Computed values

compound, symmetry, case, functional, result, lab value
WPt2, No. 71, -, DFT-PBEsol, lowest zone-centre optic mode frequency (negative when imaginary) 111.7 cm-1; mean linear expansion coefficient α at room temperature 6.741 ppm/°C; Gruneisen gamma at room temperature 2.439; Cp (300 K) 74.22 J/(mol K); entropy at 298.15 K 110.70 J/(mol K), -
rock-salt indium nitride (InN), No. 225, -, PET-OMAD-S (machine-learned potential), mean linear expansion coefficient α at room temperature 12.78 ppm/°C; Gruneisen gamma at room temperature 2.347; Cp (300 K) 43.72 J/(mol K); entropy at 298.15 K 48.22 J/(mol K), "InN (P63mc): heat capacity = 41.2 J/(mol K) (298 K), standard entropy = 10.4 cal/(mol K) (298.15 K); InN (wurtzite, P63mc): linear thermal expansion coefficient = 3.8 10⁻⁶/K (298 K)"
gallium phosphide (GaP), -, -, DFT-PBEsol, mean linear expansion coefficient α at room temperature 5.013 ppm/°C; Gruneisen gamma at room temperature 0.700; Cp (300 K) 43.76 J/(mol K); entropy at 298.15 K 52.40 J/(mol K), "linear thermal expansion coefficient = 4.65 10⁻⁶/K (295 K), Grüneisen parameter = 0.76 (high-temperature value, thermal expansion), heat capacity = 44.1 J/(mol K) (zincblende, 298.15 K), standard entropy = 12.4 cal/(mol K) (298 K)"
PrNiO3, No. 167, -, "PBEsol, harmonic", top-to-bottom frequency ratio of the lowest-lying gap in the PBEsol phonon spectrum (1 when there is no gap) 1; PBEsol zero-point energy 57.0 meV/atom; harmonic lattice entropy at 298 K from PBEsol phonons 109.0 J/(mol K), -
YTl, No. 166, -, DFT-PBEsol, mean linear expansion coefficient α at room temperature 16.69 ppm/°C; Gruneisen gamma at room temperature 1.969; Cp (300 K) 51.40 J/(mol K); entropy at 298.15 K 99.50 J/(mol K), -
Na2Te, Fm-3m, -, DFT-PBEsol, lowest zone-centre optic mode frequency (negative when imaginary) 137.5 cm-1; mean linear expansion coefficient α at room temperature 26.82 ppm/°C; Gruneisen gamma at room temperature 1.288; Cp (300 K) 74.85 J/(mol K); entropy at 298.15 K 124.83 J/(mol K), "heat capacity = 77.3 J/(mol K) (C1 type, 298.15 K)"
BaAl4, No. 139, -, "PBEsol, quasi-harmonic to first order, at constant pressure, with the electrons' part, if any", isobaric heat capacity Cp at room temperature (PBEsol) 118.0 J/(mol K), -
LaRu2P2, I4/mmm, -, "r2SCAN, quasi-harmonic to first order, at constant pressure", r2SCAN-calculated heat capacity Cp at room temperature 114.5 J/(mol K), -
B2 IrGa, -, -, DFT-PBE, mean linear expansion coefficient α at room temperature 11.09 ppm/°C; Gruneisen gamma at room temperature 2.632; Cp (300 K) 48.98 J/(mol K); entropy at 298.15 K 73.08 J/(mol K), -
PrMgAu2, No. 194, -, "a learned potential, quasi-harmonic to first order, at constant pressure, on a structure that the potential relaxed and DFT didn't", constant-pressure heat capacity at room temperature from a machine-learning potential 98.8 J/(mol K), -
BaMg2P2, No. 139, element: Ba, "r2SCAN, harmonic, at constant volume", isochoric heat capacity at 298 K from r2SCAN harmonic lattice dynamics 112.5 J/(mol K), -
AlBAs2, No. 160, -, DFT-PBEsol, entropy at 298.15 K 90.44 J/(mol K), -
Zr5Sb4, No. 193, -, "PET-MAD, harmonic (on a structure that the potential relaxed and DFT didn't)", MLIP ratio of the top to the bottom of the first phonon gap (1 if gapless) 1; zero-point energy from a machine-learned potential 24.8 meV/atom; MLIP vibrational entropy S_vib at 298 K 343.8 J/(mol K); harmonic phonon heat capacity at 298 K calculated with a machine-learned potential 216.0 J/(mol K), -
Na2Mg5Cu4, No. 139, element: Na, "a learned potential, harmonic, at constant volume, on a structure that the potential relaxed and DFT didn't", harmonic phonon heat capacity at 298 K calculated with a machine-learned potential 260 J/(mol K), -
Ra2MgUO6, Fm-3m, -, "r2SCAN, harmonic, at constant volume", isochoric heat capacity at 298 K from r2SCAN harmonic lattice dynamics 211 J/(mol K), -
CsTi2O3F3, No. 216, temperature: 300, "self-consistent phonons (a learned potential corrected by r2SCAN, on DFT's structure as the potential relaxed it when warm)", "vibrational free energy at room temperature from SCPH with an r2SCAN-corrected potential 21.8 meV/atom; vibrational entropy at 300 K by SCPH in a potential corrected to r2SCAN 213.3 J/(mol K); onset temperature of phonon stability (SCPH, ML potential corrected to r²SCAN) 0.0 K", -